According to r²SCAN with HSE06 band edges, the S_Ge defect in Ge (remark: further charges may be stable) has an emission bandwidth at room temperature for hole capture by a center of charge 0 of 0.19 eV.
At the PBEsol level, Ba4Pt2ZnCuSb4 [Imm2] (-2% uniaxial strain along [001]) shows a lowest Γ-point phonon frequency excluding acoustic modes (imaginary reported as negative) of 43.39 cm-1.
According to r²SCAN+rVV10, the BeSiN2(010)/BeSe(110) interface has a work of interfacial separation of 0.99 J m-2, a closest atomic contact across the interface of 1.62 angstrom and an interfacial dipole energy of -0.30 eV.
According to r2SCAN, orthorhombic Au5 Ba6 Ge1 [Cmmm] has an ε2 at 3 eV excluding the intraband (Drude) term of 5.1 and an ε2 at 5 eV excluding the intraband (Drude) term of 5.5.
According to r2SCAN, Sc6RhPd5 [Cmmm] has an atomic volume of 17.6 Å3/atom.
At the r2SCAN level, SrLa4Au5 [P4/mmm] shows an atomic volume of 27.1 Å3/atom.
At the r²SCAN + SOC level, monoclinic Bi1 Lu3 O3 [C2/m] (remark: The undoped crystal's own electrons and holes change the coefficient by 10 μV/K or more up to 10¹⁸ per cm³ at 300 K, up to 10¹⁹ at 600 K and up to 10²⁰ at 900 K, and the second set's often at heavier doping and lower temperature too. Those values hang on the gap, and on giving electrons and holes the same relaxation time. r2SCAN usually makes a gap too narrow. HSE06 gives these bands a gap of 0.48 eV) shows an intrinsic S at room temperature of 446 μV/K, an intrinsic S at 600 K of 271 μV/K and an intrinsic S at 900 K of 216 μV/K.
According to r2SCAN, rhombohedral In2 S3 [R-3c] (+0.5% equibiaxial strain in (10-10)) (remark: without LO-TO splitting) has a highest Γ-point phonon frequency of 338 cm-1. Experiment gives unstrained In2 S3 (beta, I41/amd) a highest zone-centre phonon of 368 cm⁻¹ (300 K, Raman).
According to r²SCAN+rVV10, orthorhombic Se3 Sn1 Sr1 [Pnma] has an electron band mass of 0.50 m0.
At the r2SCAN level, cubic Au4 Ba1 Bi1 [F-43m] shows a reflectance at 450 nm of 62 %, a reflectance at 550 nm of 47 %, a reflectance at 633 nm of 59 % and a reflectance at 650 nm of 57 %.
According to r²SCAN shifted to the HSE06 gap, KNbSiO5 [C2/c] has a refractive index (589 nm, nearly ⊥ bc plane) of 1.93, a b-axis refractive index at 589 nm of 1.96 and a refractive index n for 589 nm light polarised at 4° to the c axis of 2.10.
According to r2SCAN, tetragonal B1 Co2 Rh1 Sc1 [P4/mmm] has an ε2 at 3 eV excluding the intraband (Drude) term of 17 and an ε2 at 5 eV excluding the intraband (Drude) term of 8.1.
At the r2SCAN level, cubic Mn4 Sc1 Zr1 [F-43m] shows an ε2 at 0.5 eV excluding the intraband (Drude) term of 41, an ε2 at 0.75 eV excluding the intraband (Drude) term of 42, an ε2 at 1 eV excluding the intraband (Drude) term of 48, an ε2 at 1.25 eV excluding the intraband (Drude) term of 39, an ε2 at 1.5 eV excluding the intraband (Drude) term of 29 and an ε2 at 2 eV excluding the intraband (Drude) term of 20.
At the r²SCAN+U level, K2Li2PuO4 [C2/m] shows a size of the spin moment per plutonium atom with spin-orbit interaction included of 3.38 μ_B.
According to PET-OMat-S (machine-learned potential), Ti2VAu [Ama2] has an elastic-constant Debye temperature TD of 366.0 K.
At the r²SCAN shifted to the HSE06 gap level, Li2PaSbO6 [R-3] shows a refractive index in the long-wavelength limit of 1.92, a high-frequency dielectric constant of 3.68, a refractive index at 589 nm of 1.95, a long-wavelength birefringence of 0.060, a birefringence (λ = 589 nm) of 0.064 and an Abbe number Vd of 41.